Calculated properties

| Formula | Symmetry | Case | Theory | Remark | Result | observed |
|---|---|---|---|---|---|---|
| omeiite (OsAs2) | Pnnm | - | r2SCAN+D4 | - | formation energy per atom -0.31 eV per atom | - |
| Fe1 Gd2 Li1 O6 | #148 | - | r2SCAN+U | - | energy above the convex hull 28 meV per atom; mass density 7.43 g/cm³ | - |
| Al1 Ga1 O3 | #8 | Hg_Ga defect (site 2 of 3), 1 in 9 | rev-vdW-DF2 | doubtful: it includes the strain energy of another functional's geometry | substitutional energy 5.25 eV | - |
| Al5 B1 O9 | #36 | - | derived from r2SCAN and from diffusion Monte Carlo on cohesion (with LDA's fixed nodes) | - | DMC atomization energy per unit volume 0.595 eV/Å³ | - |
| Heusler TbCu2In | - | - | r²SCAN | - | reflectance trough wavelength 440 nm; reflectance at the dip minimum 42 % | - |
| Al1 B1 Cs2 O8 Ti2 | #122 | - | G0W0@r2SCAN (with r2SCAN's spin-orbit coupling added) | - | calculated minimum direct band gap (G0W0+SOC) 6.93 eV; calculated direct QP gap minus fundamental QP gap (G_0W_0, SOC included) 0.00 eV | - |
| Cu1 F8 K1 Pd2 | #2 | - | r²SCAN | - | mh* along [1−10] 1.3 m_0; mh* at 3° from [110] 40 m_0 | - |
| Ba1 F6 Sn2 | #71 | - | GGA-PBEsol | - | formation energy per atom -2.75 eV per atom | - |
| Ba1 Ca1 Ga1 | #129 | - | r²SCAN | - | formation energy per atom -0.34 eV per atom | - |
| TaSb2(10-1) [C2/m] grown on Ni(110) [Fm-3m] | - | - | r2SCAN+rVV10 | - | interface separation energy 2.54 J m-2; minimum interfacial distance 2.40 Å; contact potential difference (CPD) 0.58 eV | - |
| Au2 La1 Zn2 | #129 | - | r²SCAN | - | Fermi-level density of states g(EF) in the presence of SOC 0.67 per eV per atom | - |
| HfO2(001) [P4_2/nmc] grown on Cu2CdGeSe4(001) [I-42m] | - | - | r2SCAN+rVV10 | - | interface separation energy 0.39 J m-2; minimum interfacial distance 2.07 Å; interface dipole potential -0.44 eV | - |
| Cu4 La1 Zn8 | #139 | - | r²SCAN | - | width of the energy range where the principal components of Re ε differ in sign 0.00 eV; mean interband ε″ (800–2500 nm) 54 | - |
| BiInTaO6 | P42nm | - | r²SCAN | - | Fermi-level density of states g(EF) in the presence of SOC 0.19 per eV per atom | - |
| Ba1 O2 Se2 Sr1 Zn2 | #156 | Li_Sr defect | r2SCAN with HSE06 band edges | further charges may be stable | (0/-) CTL above the VBM 0.77 eV; (0/-) CTL below the CBM 2.37 eV | - |
| fluorite-type FeSi2 | - | +1% biaxial strain in the (111) plane | r²SCAN | - | cell volume per atom 12.8 Å3/atom | unstrained FeSi2 (P4/mmm): volume = 12.88 Å³/atom (diffraction) |